First-principles data

Crystal & Space group & System & Method & Remark & Result & lab value \\
\hline
BaMgPdGe$_2$ & I$\bar{4}$m2 & - & DFT-r2SCAN & - & absorption of a small sphere in water (400 to 700 nm) 19 μm²/μm³; absorption of a small sphere in water (700 to 1350 nm) 10 μm²/μm³ & - \\
BaRuZn$_2$Ga & P4/mmm & - & DFT-r2SCAN & - & interband ε2 (3 eV) 8.0; interband ε2 (5 eV) 7.7 & - \\
AgTiF$_6$ & P$\bar{1}$ & - & r2SCAN+U+rVV10 & - & formation energy -2.73 eV/atom & - \\
Ti$_2$CoRh & P4/mmm & - & DFT-r2SCAN & - & interband ε2 (0.5 eV) 49; interband ε2 (0.75 eV) 43; interband ε2 (1 eV) 42; interband ε2 (1.25 eV) 34; interband ε2 (1.5 eV) 26; interband ε2 (2 eV) 15 & - \\
Gd$_2$O$_3$ (110) [Ia$\bar{3}$] covered by CuAlSe$_2$ (110) [I$\bar{4}$2d] & - & - & r2SCAN+rVV10 & - & work of separation 1.63 J/m²; shortest distance across 1.76 Å; interface dipole 3.32 eV & - \\
NbAu$_3$ & P4/mmm & - & DFT-r2SCAN & - & interband ε2 (3 eV) 15; interband ε2 (5 eV) 8.8 & - \\
Bi2O2Se & I4/mmm & - & DFT-r2SCAN & - & electron Frohlich coupling 0.875; electron polaron binding 29 meV; electron polaron mass 0.22 m_e; mean longitudinal polar phonon 33 meV & - \\
ordered Ba$_{0.8}$Sr$_{0.2}$Te & I4/mmm & - & r2SCAN+rVV10 & - & gap slope with pressure -63.2 meV/GPa; calculated gap slope with log volume 2.09 eV; calculated least direct gap slope with log volume 2.02 eV; hydrostatic bulk modulus 33.0 GPa & - \\
(100)-oriented skutterudite rhodium triphosphide surface & - & terminated by a half layer of P over P and Rh & DFT-r2SCAN & - & outer atoms move out from slab middle (P) -0.59 Å & - \\
Y$_3$Rh$_2$PdSn$_3$ & P$\bar{6}$2m & - & DFT-r2SCAN & metallic, and in good metals electrons carry most of the heat & electronic thermal conductivity by Wiedemann Franz at 300 K 23 W/(m K); bulk over shear modulus 2.47; longitudinal sound speed 4.56 km/s; transverse sound speed 2.34 km/s; mean sound speed 2.62 km/s; Debye temperature 282 K; minimum lattice thermal conductivity 0.67 W/(m K) & - \\
C3H16N6O2S3 & C2/c & - & r2SCAN+rVV10 shifted to the HSE06 gap & - & refractive index at long wavelengths 1.77; electronic permittivity 3.14; refractive index at 589 nm 1.81; birefringence at long wavelengths 0.058; birefringence at 589 nm 0.060; Abbe number 28 & - \\
Ca$_3$(SO$_4$)$_3$·2H$_2$O & C2 & - & DFT-r2SCAN & - & distance to the next valence band 0.01 eV & - \\
Ba2Cu2ThSe5 & C2/m & - & r2SCAN+rVV10 & - & field gradient Vzz (Ba) 5.19 ×10²¹ V/m²; field gradient's asymmetry (Ba) 0.51; quadrupole coupling size (Ba) 29.6 MHz; highest NQR line (Ba) 15.4 MHz; field gradient Vzz (Cu) 1.22 ×10²¹ V/m²; field gradient's asymmetry (Cu) 0.10 & - \\
aluminum orthoniobate & C2/c & - & DFT-PBEsol & - & lowest optical phonon at the zone centre (negative if imaginary) 167.4 cm⁻¹; mean lattice thermal conductivity at 300 K 6.696 W/(m K); mean lattice thermal conductivity at 300 K with a single isotope of each element 6.698 W/(m K); mean electronic relative permittivity 5.671; long-wavelength refractive index (mean over directions) 2.381 & AlNbO4 (C2/m): thermal conductivity = 2 W/(m K) (polycrystal, 90.6% dense, 298 K, laser flash with DSC heat capacity) \\
BaIrV2O8 & P-3 & - & DFT-r2SCAN & - & mean spins with what they induce (Ir) 1 μB & - \\
ordered BaSe$_{0.75}$Te$_{0.25}$ & I4/mmm & uniaxially strained by +1% along [110] & DFT-HSE06 & - & calculated band gap 2.63 eV & - \\